DFT results

compound	symmetry	system	observed	method	remark	result
RbSiF5	Ima2, No. 46	-	-	PBE0	-	theoretical electronic band gap 10.19 eV
α-PtO2	P-3m1	sheet, 3 layers	-	PBE+D3(BJ)	-	cleavage energy Ecl 0.49 J m-2
CaPtN	Amm2, No. 38	-	-	r²SCAN+rVV10	-	ρ_calc 7.80 g/cc; decomposition energy (negative if stable) 107 meV/atom; E_coh 5.13 eV/atom; Fermi-level density of states 0.31 per eV per atom
ScZrTc4	F-43m, No. 216	-	-	anisotropic Eliashberg theory in r²SCAN	-	Tc (anisotropic Eliashberg, r2SCAN) 20.2 K
KAlSe2	C2/c, No. 15	-	-	r²SCANh	-	magnetic moment per atom 0.00 μB per atom
NbTiN2	P-6m2	-	-	DFT (PBE)	doubtful: it includes the strain energy of another functional's geometry	formation energy per atom -1.42 eV/atom
ZnFe3O4	P42/mmc, No. 131	-	-	r²SCAN+U	-	maximum magnetic moment on an individual atom 3.42 Bohr magnetons; volume magnetization μ0M 0.00 T; FM stabilisation energy against the most favourable competing order -47.1 meV per magnetic atom
Li7Mg4N5	R-3m, No. 166	-	-	HSE06 hybrid DFT	-	theoretical electronic band gap 0.78 eV
LiMg2In	Fm-3m	-	-	r2SCAN meta-GGA	-	magnetic moment per atom 0.00 μB per atom
beta-CsBiS2	P21/c, No. 14	-	band gap 1.43 eV (β, CsSbS2 type)	G0W0 with spin-orbit coupling	-	theoretical electronic band gap 2.55 eV
Tl2MnReCl6	I4/m, No. 87	-	-	r²SCAN+rVV10	the magnetic order is undecided	maximum magnetic moment on an individual atom 4.28 Bohr magnetons; volume magnetization μ0M 0.30 T; absolute spin polarisation at the Fermi level 100 %; FM stabilisation energy against the most favourable competing order -5.8 meV per magnetic atom
antifluorite Rb2Te	Fm-3m	-	-	PET-OMat-S (machine-learned potential)	-	cell volume per atom 53.1 Å³/atom
LiMnS2	Pnnm	-	-	r2SCAN meta-GGA	-	ρ_calc 3.22 g/cc; decomposition energy (negative if stable) -21 meV/atom; E_coh 3.84 eV/atom
BaN2 (barium pernitride)	P3121, No. 152	wavelength: 633, thickness: 10	-	r²SCAN, for the best-conducting or the mean polarisation	-	lowest plasmon energy (best-conducting or mean polarization) 2.52 eV
epsilon-titanium hydride	-	-	-	DFT (PBE)	-	bulk resistivity × MFP, directional mean 15.15 10⁻¹⁶ Ω m²; product of resistivity and electron mean free path in the ab plane 16.09 10⁻¹⁶ Ω m²; ρ × λ parallel to the c axis 13.56 10⁻¹⁶ Ω m²; Poisson's ratio from the Hill-averaged bulk and shear moduli 0.425; polycrystalline P-wave velocity 6.651 km s⁻¹; vt (polycrystal) 2.402 km s⁻¹
K3Cu8S6	C2/m, No. 12	-	volume 18.72 Å³/atom (diffraction)	r2SCAN meta-GGA	-	cell volume per atom 18.3 Å³/atom
BaB2O3F2	C2, No. 5	-	-	r2SCAN meta-GGA	-	theoretical Eg^dir 7.12 eV
Na2BeCl4 (sodium tetrachloroberyllate)	Pna21, No. 33	-	-	r2SCAN meta-GGA	without LO-TO splitting	highest phonon wavenumber at q = 0 (without LO–TO splitting) 588 cm⁻¹
Ta	Im-3m	-0.5% biaxial strain in the (001) plane	unstrained Ta (Im-3m): plasma energy 6.2 eV, plasma energy 7.2 eV (295 K, Drude fit)	r2SCAN meta-GGA	-	average DOS within approximately ±0.2 eV of the Fermi level 1.250 states/eV per atom; ⟨vF⟩ 6.212 10⁵ m/s; directionally averaged bare plasma frequency 8.889 eV; intraband plasma frequency ωp (E ∥ ab) 8.936 eV; unscreened plasma frequency along c 8.794 eV; bulk resistivity × MFP, directional mean 4.316 10⁻¹⁶ Ω m²
TaMoN2	P63/mmc, No. 194	-	-	r2SCAN meta-GGA	-	cell volume per atom 10.4 Å³/atom
LaPdGe3	I4mm, No. 107	-	-	r2SCAN meta-GGA	-	formation energy per atom -0.71 eV/atom
wurtzite boron nitride	-	-1.6% biaxial strain in the (11-20) plane	unstrained BN (hexagonal, P63/mmc): band gap 6.4 eV (approximate)	GW (G0W0@PBEsol)	-	theoretical electronic band gap 6.65 eV
Li2ZnGa	F-43m, No. 216	-	-	r²SCAN+rVV10, for the best-conducting or the mean polarisation	-	lowest plasmon energy (best-conducting or mean polarization) 2.32 eV
ZrNiP	P63/mmc	wavelength: 633, thickness: 10	-	r2SCAN meta-GGA	-	minimum ħω_p over polarizations 3.93 eV; reflectance at 633 nm 44 %; −Re(ε)/Im(ε) at a wavelength of 633 nm 0.00; L* value 71; CIELAB a* 0.00; CIE 1976 colour parameter b* 3
Hg2GeSe4	Pc, No. 7	-	Hg2GeSe4 (I-4): optical gap 1.17 eV (at an unstated temperature, by diffuse reflectance)	HSE06 hybrid DFT	-	theoretical Eg^dir 1.24 eV
ZnHfN2	P3m1, No. 156	-	-	r2SCAN meta-GGA	-	electronic contribution to the dielectric constant from r2SCAN 7.47
URu2Si2	I4/mmm	-	-	DFT (PBE)	-	magnetic moment per atom 0.00 μB per atom
hexagonal diamond Si	P63/mmc	+1.6% uniaxial strain along [11-20]	unstrained Si (phase not stated): smallest direct gap 3.4 eV (4.2 K, at Γ point)	rSCAN	-	theoretical minimum direct energy gap 1.136 eV
β-manganese dioxide	-	-	-	r²SCAN+U	-	magnetic moment per atom 0.00 μB per atom
CaF2	Fm-3m	-	smallest direct gap 12.1 eV (far-UV reflectance)	r²SCAN+D3(BJ)	-	theoretical minimum direct energy gap 8.357 eV
TaMo3N4	P-6m2, No. 187	-	-	r2SCAN meta-GGA	-	lowest optical-branch frequency at the BZ center (negative for an imaginary mode) 124.2 cm⁻¹
CaAgAsO4	Cmcm, No. 63	-	-	r2SCAN meta-GGA	-	cell volume per atom 13.9 Å³/atom